Calculated properties

germanium(II) oxide (GeO) [No. 19] | r2SCAN meta-GGA (remark: without LO-TO splitting) | highest phonon wavenumber at q = 0 (without LO–TO splitting) 661 1/cm
B2 AgLi, in the AgZn lattice | GGA-PBEsol (remark: without LO-TO splitting) | highest phonon wavenumber at q = 0 (without LO–TO splitting) 336 1/cm
silver aluminum diselenide (AgAlSe<sub>2</sub>) [No. 84] | GGA-PBEsol (remark: without LO-TO splitting) | highest phonon wavenumber at q = 0 (without LO–TO splitting) 426 1/cm
silicon(IV) sulfide (SiS<sub>2</sub>) [No. 154] | DFT-LDA (remark: without LO-TO splitting) | highest phonon wavenumber at q = 0 (without LO–TO splitting) 540 1/cm; vs experimental value: SiS2 (bulk chain structure of edge-sharing tetrahedra, Ibam): highest zone-centre phonon = 630 cm⁻¹ (Raman)